Simulation summary

formula & space group & measured & functional & result \\
\hline
orthorhombic Ba3In8Ge3 (barium indium germanide) & Immm & - & r²SCAN & energy above hull 128 meV/atom; cohesive energy 3.01 eV/atom; states at Fermi level 0.42 per eV per atom; unenhanced Sommerfeld coefficient 13.7 mJ/(mol K²); density 6.45 g/cm³ \\
orthorhombic Pd3PtAg4 intermetallic & Immm & - & r²SCAN & energy above hull 48 meV/atom; cohesive energy 3.71 eV/atom; states at Fermi level 0.47 per eV per atom; unenhanced Sommerfeld coefficient 8.80 mJ/(mol K²); density 12.18 g/cm³; formation energy with spin-orbit coupling -0.025 eV/atom \\
Y2BiO5 & P21/c & - & r²SCAN & energy above hull 101 meV/atom; cohesive energy 5.86 eV/atom; states at Fermi level 0.06 per eV per atom; unenhanced Sommerfeld coefficient 1.20 mJ/(mol K²); density 7.07 g/cm³; formation energy with spin-orbit coupling -2.716 eV/atom \\
tetragonal La2Zn4Ga3Si (lanthanum zinc gallium silicide) & P-4m2 & - & r²SCAN & energy above hull 32 meV/atom; cohesive energy 3.23 eV/atom; states at Fermi level 0.30 per eV per atom; unenhanced Sommerfeld coefficient 7.1 mJ/(mol K²); density 6.68 g/cm³ \\
tetragonal La2TiPt4Ga3 intermetallic & P-4m2 & - & r²SCAN & energy above hull 33 meV/atom; cohesive energy 5.43 eV/atom; states at Fermi level 0.68 per eV per atom; unenhanced Sommerfeld coefficient 15.9 mJ/(mol K²); density 11.1 g/cm³; formation energy with spin-orbit coupling -1.041 eV/atom \\
tetragonal La2Ir4AuSn3 intermetallic & P-4m2 & - & r²SCAN & energy above hull 77 meV/atom; cohesive energy 5.53 eV/atom; states at Fermi level 0.52 per eV per atom; unenhanced Sommerfeld coefficient 12.3 mJ/(mol K²); density 12.31 g/cm³; formation energy with spin-orbit coupling -0.565 eV/atom \\
monoclinic LaZrSe3 (lanthanum zirconium selenide) & C2/m & - & r²SCAN+rVV10 & energy above hull 110 meV/atom; cohesive energy 5.55 eV/atom; states at Fermi level 0.34 per eV per atom; unenhanced Sommerfeld coefficient 4.05 mJ/(mol K²); density 6.02 g/cm³ \\
monoclinic Ba14Cu2In4N7 (barium copper indium nitride) & P2/m & Ba14Cu2In4N7 (monoclinic, C2/m): density 5.481 g/cm³ (single crystal, from X-ray cell) & r²SCAN+rVV10 & energy above hull 51 meV/atom; cohesive energy 3.67 eV/atom; states at Fermi level 0.15 per eV per atom; unenhanced Sommerfeld coefficient 9.7 mJ/(mol K²); density 5.52 g/cm³ \\
tetragonal BaCa2Mg3 intermetallic & P4/mmm & - & r²SCAN & energy above hull 37 meV/atom; cohesive energy 1.95 eV/atom; states at Fermi level 0.95 per eV per atom; unenhanced Sommerfeld coefficient 13.38 mJ/(mol K²); density 2.32 g/cm³ \\
orthorhombic ZnAl14Si (zinc aluminum silicide) & Amm2 & - & r²SCAN & energy above hull 62 meV/atom; cohesive energy 3.46 eV/atom; states at Fermi level 0.37 per eV per atom; unenhanced Sommerfeld coefficient 13.9 mJ/(mol K²); density 3.11 g/cm³ \\
Y5Fe2In4 & Pbam & - & r²SCAN & energy above hull 128 meV/atom; cohesive energy 3.96 eV/atom; states at Fermi level 0.55 per eV per atom; unenhanced Sommerfeld coefficient 14.2 mJ/(mol K²); density 6.33 g/cm³ \\
hexagonal La2Au3As3 (lanthanum gold arsenide) & P6_3/mcm & - & r²SCAN+rVV10 & energy above hull 108 meV/atom; cohesive energy 4.46 eV/atom; states at Fermi level 0.05 per eV per atom; unenhanced Sommerfeld coefficient 0.96 mJ/(mol K²); density 8.90 g/cm³; formation energy with spin-orbit coupling -0.832 eV/atom \\
tetragonal ScTiRh4Al2 intermetallic & P4/mmm & - & r²SCAN & energy above hull 0.0 meV/atom; cohesive energy 5.83 eV/atom; states at Fermi level 0.48 per eV per atom; unenhanced Sommerfeld coefficient 8.96 mJ/(mol K²); density 8.06 g/cm³ \\
orthorhombic Zr2Co2Si (zirconium cobalt silicide) & Cmmm & - & r²SCAN & energy above hull 231 meV/atom; cohesive energy 5.48 eV/atom; states at Fermi level 0.75 per eV per atom; unenhanced Sommerfeld coefficient 8.85 mJ/(mol K²); density 6.81 g/cm³ \\
orthorhombic Cu4AuGa2 intermetallic & Immm & - & r²SCAN & energy above hull 40 meV/atom; cohesive energy 3.61 eV/atom; states at Fermi level 0.31 per eV per atom; unenhanced Sommerfeld coefficient 5.11 mJ/(mol K²); density 10.21 g/cm³; formation energy with spin-orbit coupling -0.090 eV/atom \\
monoclinic YSn3S6 (yttrium tin sulfide) & P2_1/m & - & r²SCAN & energy above hull 90 meV/atom; cohesive energy 4.04 eV/atom; states at Fermi level 0.28 per eV per atom; unenhanced Sommerfeld coefficient 6.7 mJ/(mol K²); density 4.35 g/cm³; formation energy with spin-orbit coupling -0.875 eV/atom \\
orthorhombic NiSi (nickel silicide) & Pmmn & NiSi (B31 (MnP type), Pnma): density 5.86 g/cm³; NiSi (Pnma): Sommerfeld coefficient 1.73 mJ/(mol K²) & r²SCAN & energy above hull 61 meV/atom; cohesive energy 5.07 eV/atom; states at Fermi level 0.25 per eV per atom; unenhanced Sommerfeld coefficient 1.18 mJ/(mol K²); density 6.37 g/cm³ \\
tetragonal Ni9SnSb2 (nickel tin antimonide) & P4/mmm & - & r²SCAN & energy above hull 22 meV/atom; cohesive energy 4.29 eV/atom; states at Fermi level 0.65 per eV per atom; unenhanced Sommerfeld coefficient 18.2 mJ/(mol K²); density 9.81 g/cm³; formation energy with spin-orbit coupling -0.105 eV/atom \\
tetragonal FeNi2Rh9 intermetallic & P4/mmm & - & r²SCAN & energy above hull 29 meV/atom; cohesive energy 5.26 eV/atom; states at Fermi level 0.94 per eV per atom; unenhanced Sommerfeld coefficient 26.5 mJ/(mol K²); density 11.47 g/cm³ \\
Sc7Sn3C2 & Cmmm & - & r²SCAN & energy above hull 41 meV/atom; cohesive energy 5.27 eV/atom; states at Fermi level 0.42 per eV per atom; unenhanced Sommerfeld coefficient 11.9 mJ/(mol K²); density 4.97 g/cm³; formation energy with spin-orbit coupling -0.832 eV/atom \\
monoclinic Y4Ni4Al intermetallic & C2/m & - & r²SCAN & energy above hull 11 meV/atom; cohesive energy 4.74 eV/atom; states at Fermi level 0.79 per eV per atom; unenhanced Sommerfeld coefficient 16.74 mJ/(mol K²); density 5.88 g/cm³ \\
TaNi3 & Pmmn & - & r²SCAN & energy above hull 0.0 meV/atom; cohesive energy 5.82 eV/atom; states at Fermi level 0.59 per eV per atom; unenhanced Sommerfeld coefficient 5.56 mJ/(mol K²); density 12.36 g/cm³; formation energy with spin-orbit coupling -0.341 eV/atom \\
SrSbAs & Cmm2 & - & r²SCAN+rVV10 & energy above hull 6 meV/atom; cohesive energy 3.48 eV/atom; states at Fermi level 0.26 per eV per atom; unenhanced Sommerfeld coefficient 1.86 mJ/(mol K²); density 5.47 g/cm³; formation energy with spin-orbit coupling -0.881 eV/atom \\
Nb2FeGa3 & P63/mmc & - & r²SCAN & energy above hull 0.0 meV/atom; cohesive energy 4.68 eV/atom; states at Fermi level 0.25 per eV per atom; unenhanced Sommerfeld coefficient 3.60 mJ/(mol K²); density 8.43 g/cm³ \\